Simulation summary

## CuAlCr4S8 [F-43m]
DFT (r2SCAN) results
volume per atom: 17.5 Å³ per atom

## BCo₂ [#140]
PET-OMat-S (machine-learned potential) results
volume per atom: 8.7 Å³ per atom
experiment: volume 8.85 Å³/atom (diffraction)

## O₆RuTeTl [#149]
DFT (r2SCAN) results
volume per atom: 16.1 Å³ per atom

## CsNa₂RbS₂ [#99]
hybrid DFT (HSE06) results
volume per atom: 29.3 Å³ per atom

## ordered Na₀.₅Li₁.₅Te [#115]
r2SCAN+D3(BJ) results
volume per atom: 24.8 Å³ per atom

## Nb3CrC4 [Pm-3m], -2% biaxial strain in the (001) plane
hybrid DFT (HSE06) results
volume per atom: 10.4 Å³ per atom

## alpha-Ti
hybrid DFT (HSE06) results
volume per atom: 17.2 Å³ per atom
experiment: volume 17.64 Å³/atom (diffraction)

## tI16-B₂CO
DFT (r2SCAN) results
volume per atom: 6.4 Å³ per atom

## IrNi₅Zn₄ [#123]
DFT-PBEsol results
volume per atom: 11.6 Å³ per atom

## BaCeP₂ [#166]
r2SCAN+rVV10 results
volume per atom: 28.7 Å³ per atom

## AlCsTe₂ [#71]
DFT-PBEsol results
volume per atom: 40.2 Å³ per atom

## Fe₃MnTi₂ [#194]
DFT (r2SCAN) results
volume per atom: 13.5 Å³ per atom

## Ga2Al3P4As [Imm2], +2.4% biaxial strain in the (010) plane
DFT (r2SCAN) results
volume per atom: 21.6 Å³ per atom

## GaLa₂Si₂ [#127]
hybrid DFT (HSE06) results
volume per atom: 24.2 Å³ per atom

## Fe3Co3Ni2 [Immm]
DFT-PBEsol results
volume per atom: 10.8 Å³ per atom

## AlCrFeHf [#216]
DFT (r2SCAN) results
volume per atom: 14.7 Å³ per atom

## Ni₃Pt₁₂Zn [#123]
DFT (r2SCAN) results
volume per atom: 14.4 Å³ per atom

## ordered In₀.₂₅Ga₀.₇₅N [#115]
GFN1-xTB (tight binding) results
volume per atom: 13.9 Å³ per atom

## ordered Hf₀.₂₅Ti₀.₇₅O₂ [#2]
r2SCAN+rVV10 results
volume per atom: 10.1 Å³ per atom

## Bi₃InTe₆ [#160]
r2SCAN+rVV10 results
volume per atom: 34.2 Å³ per atom

## Ni₂Si₂Zr [#139], +1.2% biaxial strain in the (001) plane
SevenNet-l3i5 (machine-learned potential) results
volume per atom: 13.9 Å³ per atom
experiment: unstrained Ni2Si2Zr (I4/mmm): volume 13.61 Å³/atom (diffraction)

## 27R-CSi [#160]
DFT (r2SCAN) results
volume per atom: 10.3 Å³ per atom
experiment: volume 10.34 Å³/atom (27-layer polytype, diffraction)

## Ba2NiIrSi2 [P-4m2]
r2SCAN+rVV10 results
volume per atom: 26.7 Å³ per atom

## AgAt [#216]
hybrid DFT (HSE06) results
volume per atom: 39.3 Å³ per atom

## Pt₃Ru [#221]
WC results
volume per atom: 14.7 Å³ per atom

## NbRh₂Ti₃ [#123]
DFT (r2SCAN) results
volume per atom: 15.5 Å³ per atom

## Ac₂K₂O₁₀Zr₃ [#139]
DFT (r2SCAN) results
volume per atom: 15.6 Å³ per atom

## B₃Ru₂ [#194]
DFT-PBEsol results
volume per atom: 9.2 Å³ per atom
experiment: volume 9.36 Å³/atom (diffraction)

## NbO₅Ta [#6], +1.6% biaxial strain in the (001) plane
DFT (r2SCAN) results
volume per atom: 14.1 Å³ per atom

## CeFeGa2 [Cmcm]
DFT-PBEsol results
volume per atom: 17.5 Å³ per atom

## H₆Li₂Pt [#225], -1% uniaxial strain along [110]
hybrid DFT (HSE06) results
volume per atom: 8.2 Å³ per atom

## RbC3O3 [C2/m]
r2SCAN+rVV10 results
volume per atom: 13.3 Å³ per atom
experiment: volume 13.95 Å³/atom (223 K, diffraction)